Calculated properties

[r²SCAN+rVV10] InSnSe2 [R-3m]: worst-axis resistivity scaling figure of merit ρ0 × λ = 15.5 ×10⁻¹⁶ Ω m²
[DFT (r2SCAN)] Fe7NiN2 [I4/mmm] (remark: doubtful: two programs disagree under PBEsol): lattice parameter a = 5.404 Å
[hybrid DFT (HSE06)] NaSi3As [R3m]: calculated Eg (direct) = 1.27 eV
[DFT (r2SCAN)] YIrF6 [R-3]: average volume per atom = 14.9 A^3/atom
[r²SCAN+rVV10] BaLaAuSe2S [Cmcm]: average volume per atom = 27.0 A^3/atom
[r²SCAN+U] FeIn3Ti2O10 [P21]: average volume per atom = 11.4 A^3/atom
[DFT (r2SCAN)] CoNiCu5 [I4mm], Pt substituting for Ni, 1 in 5: lattice parameter a = 2.513 Å, lattice parameter c = 25.22 Å, average of the 12 shortest interatomic distances from the doping site = 2.553 Å, change in cell volume per atom = 1.568 %
[DFT (r2SCAN)] Ag3Zn4Al4 [P-1]: interband imaginary permittivity ε″ at 0.5 eV = 143, interband imaginary permittivity ε″ at 0.75 eV = 74, interband imaginary permittivity ε″ at 1 eV = 55, interband imaginary permittivity ε″ at 1.25 eV = 43, interband imaginary permittivity ε″ at 1.5 eV = 30, interband imaginary permittivity ε″ at 2 eV = 17
[DFT (r2SCAN)] CoNiSi4 [R-3m], (01-12)-oriented surface, outermost layer 2 Si, subsurface CoNi: mean tensile surface stress (τ11 + τ22)/2 = 0.5 N/m
[r²SCAN+U] CaFeTeO6 [P-31c]: Nv at 300 K = 1.3e+20 cm⁻³, energy offset ΔE to the next same-spin valence band = 0.00 eV, energy distance to the opposite-spin VBM = 0.77 eV
[hybrid DFT (HSE06)] SrCa2TeSe2 [Cm]: calculated Eg = 2.63 eV
[DFT (r2SCAN)] Cd4MgSTe4 [R3m] (remark: without LO-TO splitting): top zone-centre optical mode = 279 cm-1
[HSE06 + SOC] yavapaiite-type BaGe(PO4)2, negative charge carriers (e⁻): S (600 K, doping 1e+18 cm⁻³) = -542 μV/K, S (600 K, doping 1e+19 cm⁻³) = -346 μV/K, S (600 K, doping 1e+20 cm⁻³) = -176 μV/K, S (600 K, doping 1e+21 cm⁻³) = -88 μV/K
[WC] Na3TeF [Pm-3m], (001) plane strained biaxially by +1.5%, remaining dimensions unchanged: harmonic average of the effective mass of holes over crystal directions = 0.790 m_e
[r²SCAN+rVV10] Bi2Te [I41/amd]: Bi-site Vzz = 54.3 ×10²¹ V/m², η of the EFG at Bi = 0.20, modulus of the bismuth nuclear quadrupole coupling e²Qq/h = 554 MHz, highest-frequency Bi NQR line = 92.1 MHz, Te-site Vzz = 17.3 ×10²¹ V/m², η of the EFG at Te = 0.00
[DFT (r2SCAN)] CdZr [P4/nmm]: mass per unit volume = 7.743 g cm⁻³, ⟨dNN⟩ = 3.088 Å, lattice parameter a = 3.153 Å, lattice parameter c = 8.783 Å, average of the 12 shortest interatomic distances from the Cd site = 3.111 Å; vs lab value: a = 3.124, c = 8.75 Å (B11)
[r²SCAN+rVV10 with HSE06 band edges] Li2Ba2SbAs [P-6m2], Sb-on-As antisite defect, defect formation energy minimized over growth conditions: formation energy at the VBM for charge state 0 = 0.22 eV, formation energy at the VBM for charge state -1 = 1.85 eV, formation energy at the VBM for charge state -2 = 3.62 eV
[DFT (PBEsol)] gamma-MoNi3: average volume per atom = 11.4 A^3/atom; vs lab value: volume = 11.90 Å³/atom (diffraction)
[DFT (r2SCAN)] B4AlSb3As2 [Imm2], ε_[001] = +0.75%, uniaxial: density of states within about 0.2 eV of the Fermi energy = 0.062 states/eV per atom, energy relative to the unstrained structure = 0.448 meV per atom, uniaxial tensile stress (negative in compression) = 1.086 GPa
[DFT (r2SCAN)] SrSn [Cmcm]: plasma energy ħω_p = 2.5 eV, RMS Fermi speed = 0.50 ×10⁶ m/s, total DOS at the Fermi level (both spins) = 0.34 per eV per atom, electron–phonon coupling constant λ = 0.25, electron-phonon coupling parameter for transport = 0.25, energy below which phonons contribute 50% of the transport coupling constant λtr = 12 meV
[DFT (r2SCAN)] CdS2O7 [P21/c]: bulk modulus B0 = 20 GPa
[DFT (r2SCAN)] Fe9Ge [C2/m]: net magnetization = 2.29 μB per atom
[r²SCAN+rVV10 with HSE06 band edges] Ga2TeSe2 [I41md], F substitutional on Se, defect formation energy minimized over growth conditions: ΔHf (EF = E_VBM + Eg/2) = 1.49 eV
[r²SCAN+rVV10] La2YSb2 [P4/mbm]: net spin moment with SOC = 0.86 μB per formula unit
[r²SCAN+rVV10] K6GaAs3 [P21/m]: electron DOS mass mde = 0.24 m_e, effective density of states for electrons at T = 300 K = 2.9e+18 cm⁻³, energy offset of the second conduction band from the first = 0.97 eV, effective mass (holes) = 2.4 m_e, hole density-of-states effective mass = 2.6 m_e, Nv at 300 K = 1.1e+20 cm⁻³
[DFT (r2SCAN)] tetragonal Nb4N3, H in an interstitial position: ΔM_tot of the cell on adding one H atom = 0.00 μB
[DFT (r2SCAN)] PdCrSnO6 [P42nm], 300 K: a-axis lattice thermal conductivity = 16 W/(m K), lattice thermal conductivity along the b axis = 16 W/(m K), lattice thermal conductivity κl in the c direction = 18 W/(m K)
[DFT (r2SCAN)] NbNi4Ga [C2/m]: 4d-projected electron count per Nb site in the occupied bands = 4.4, EF-referenced center of mass of the occupied Nb 4d partial DOS = -3.21 eV, 3d-projected electron count per Ni site in the occupied bands = 8.8, EF-referenced center of mass of the occupied Ni 3d partial DOS = -2.06 eV, 4s-projected electron count per Ga site in the occupied bands = 1.2, EF-referenced center of mass of the occupied Ga 4s partial DOS = -7.62 eV
[r²SCAN+rVV10] Rb2ZnGeS4 [Fddd]: calculated Eg (direct) = 3.27 eV
[Boltzmann equation in r²SCAN+rVV10, with Hg's mass set to 112.4] MgHgTe2 [P-4m2], temperature: 300, mass of: Hg, mass: 112.4: κl,avg (300 K, BTE, r2SCAN, mass of one element modified) = 1.46 W/(m K), maximum directional κL at 300 K from the r2SCAN phonon Boltzmann transport equation with one element's mass modified = 1.57 W/(m K), minimum over directions of the lattice thermal conductivity κl at 300 K from r2SCAN Boltzmann transport with mass substitution on one element = 1.25 W/(m K), ratio of κph along the most conductive direction to that along the least conductive at 300 K with one element assigned a different mass (Boltzmann transport, r²SCAN meta-GGA) = 1.26, mean phonon thermal conductivity of the isotopically pure crystal at 300 K from the Boltzmann transport equation in r2SCAN, with the mass of one element altered = 1.48 W/(m K), mean relative phonon linewidth at 300 K (BTE, r2SCAN, one element's mass changed) = 4.01 %
[DFT (r2SCAN)] MgO, (210)-oriented surface, outermost layer a half-occupied layer of MgO, subsurface MgO: occupied surface-state level above the bulk VBM = 0.21 eV, onset of empty surface states below the bulk CB edge = 1.75 eV, mean tensile surface stress (τ11 + τ22)/2 = 1.8 N/m
[DFT (r2SCAN)] Y2FeIr2 [Immm]: first-neighbor distance r(Fe–Ir) = 2.53 Å, first-neighbor distance r(Y–Ir) = 2.94 Å